Calculations on Pb3SnS4 (space group C2/m) with DFT-PBEsol (remark: without LO-TO splitting) yield an ω_max(Γ) of 232 1/cm.
With DFT (r2SCAN), we obtain for CuS2 (copper sulfide) (space group Pnnm, orthorhombic) (remark: without LO-TO splitting) an ω_max(Γ) of 523 1/cm. As measured, CuS2 (Pa-3) has a highest zone-centre phonon of 512 cm⁻¹ (powder, Raman scattering in a diamond anvil cell).
Calculations on BaRhAl6 intermetallic (space group P4/mmm, tetragonal) with PET-OMAD-S (machine-learned potential) (remark: without LO-TO splitting) yield an ω_max(Γ) of 355 1/cm.
With DFT (r2SCAN), we obtain for LaSeO4F (space group C2/m, monoclinic) (remark: without LO-TO splitting) an ω_max(Γ) of 931 1/cm.
With hybrid DFT (HSE06), we obtain for AlNb2W3 (space group P4/mmm) (remark: without LO-TO splitting) an ω_max(Γ) of 346 1/cm.
With PET-OMat-S (machine-learned potential), we obtain for NbAu4 intermetallic (space group I4/mmm, tetragonal) (remark: without LO-TO splitting) an ω_max(Γ) of 196 1/cm.
Calculations on Hg4Be2TeSe5 (space group Cm, monoclinic) ((001) biaxial strain, ε∥ = -4.5%, ε⊥ = 0) with hybrid DFT (HSE06) (remark: without LO-TO splitting) yield an ω_max(Γ) of 566 1/cm.
Calculations on Ca3Se2Te (space group P-3m1) (at 2 GPa) with DFT-PBEsol (remark: without LO-TO splitting) yield an ω_max(Γ) of 255 1/cm.
Calculations on Zn4HgSe4Te (space group Imm2, orthorhombic) with DFT-PBEsol (remark: without LO-TO splitting) yield an ω_max(Γ) of 221 1/cm.
With CAM-B3LYP, we obtain for AlNaSbH (space group P6_3mc, hexagonal) (remark: without LO-TO splitting) an ω_max(Γ) of 1719 1/cm.
Calculations on Nb2CSi (space group Imm2, orthorhombic) with DFT-PBEsol (remark: without LO-TO splitting) yield an ω_max(Γ) of 551 1/cm.
Calculations on Zn3BeSe2Te2 (space group Pmm2, orthorhombic) with PET-MAD-S 1.6 (machine-learned potential) (remark: without LO-TO splitting) yield an ω_max(Γ) of 478 1/cm.